First-principles data

r²SCAN run on Ba4Y2Cu5PdO14 in Fmmm (remark: has imaginary modes; without LO-TO splitting) finished: highest zone-center phonon = 591 cm⁻¹
PBEsol+D3 run on CdHg3Te4 in Amm2 (remark: without LO-TO splitting) finished: highest zone-center phonon = 164 cm⁻¹
r²SCAN run on CsBa2O6At in R-3, lattice parameters set to RbBa2O6At values (remark: without LO-TO splitting) finished: highest zone-center phonon = 672 cm⁻¹
PET-MAD-S 1.6 (machine-learned potential) run on Sn3P2Se6 in P-3 (remark: without LO-TO splitting) finished: highest zone-center phonon = 355 cm⁻¹
MACE-MPA-0 (machine-learned potential) run on NbRu2Al in P4/mmm (remark: without LO-TO splitting) finished: highest zone-center phonon = 350 cm⁻¹
MACE-MPA-0 (machine-learned potential) run on Sr2TlIO6 in R3 (remark: without LO-TO splitting) finished: highest zone-center phonon = 644 cm⁻¹
r²SCAN run on Ag2CuTaS4 in Pmn2_1 (remark: without LO-TO splitting) finished: highest zone-center phonon = 427 cm⁻¹
r2SCAN+rVV10 run on defect chalcopyrite HgIn2Se4 (remark: without LO-TO splitting) finished: highest zone-center phonon = 220 cm⁻¹
HSE run on MnNi7 in Fm-3m, under biaxial strain of -2.25% in the (001) plane, other dimensions fixed (remark: doubtful: the cells may be in different spin or electronic states, so their differences needn't come from the stated change; without LO-TO splitting) finished: highest zone-center phonon = 345 cm⁻¹
PET-OMAD-S (machine-learned potential) run on Pd2AuAl in P4/mmm (remark: without LO-TO splitting) finished: highest zone-center phonon = 318 cm⁻¹
r²SCAN run on TaO(AsO4) in P4/n (remark: without LO-TO splitting) finished: highest zone-center phonon = 990 cm⁻¹
LDA run on CIN in R3m, at a pressure of 3 GPa (remark: without LO-TO splitting) finished: highest zone-center phonon = 2159 cm⁻¹; vs experiment: CIN (R3m) at ambient pressure: highest zone-centre phonon 2172 cm⁻¹ (78 K, Raman)
PET-OMat-S (machine-learned potential) run on ScLa2Ga3 in P4/mmm (remark: without LO-TO splitting) finished: highest zone-center phonon = 182 cm⁻¹
HSE run on Co2SnGe2 in P-3m1 (remark: without LO-TO splitting) finished: highest zone-center phonon = 335 cm⁻¹
r2SCAN+U run on Li2Ni3AsO8 in R-3 (remark: without LO-TO splitting) finished: highest zone-center phonon = 675 cm⁻¹
r²SCAN run on NiCoCr4S8 in F-43m (remark: without LO-TO splitting) finished: highest zone-center phonon = 379 cm⁻¹
PET-OMAD-S (machine-learned potential) run on RuB in P-6m2, (10-10) biaxial strain, ε = +2% (remark: without LO-TO splitting) finished: highest zone-center phonon = 547 cm⁻¹
r²SCAN run on La3FeGaS7 in P6_3 (remark: without LO-TO splitting) finished: highest zone-center phonon = 378 cm⁻¹
r2SCAN+rVV10 run on C8H5KO4 in Pca21 (remark: without LO-TO splitting) finished: highest zone-center phonon = 3198 cm⁻¹
r²SCAN run on Sc2Ni2Si in Immm, (001) biaxial strain, ε = -2.25% (remark: without LO-TO splitting) finished: highest zone-center phonon = 429 cm⁻¹
GGA-PBEsol run on BaMg2S3 in P-3m1 (remark: without LO-TO splitting) finished: highest zone-center phonon = 345 cm⁻¹
MACE-MPA-0 (machine-learned potential) run on CrPd6Au2 in C2/m (remark: without LO-TO splitting) finished: highest zone-center phonon = 176 cm⁻¹
SevenNet-0 (machine-learned potential) run on TiCu3Al2 in P6_3/mmc (remark: without LO-TO splitting) finished: highest zone-center phonon = 312 cm⁻¹
r²SCAN run on Mg3ZnSTe3 in R3m (remark: without LO-TO splitting) finished: highest zone-center phonon = 361 cm⁻¹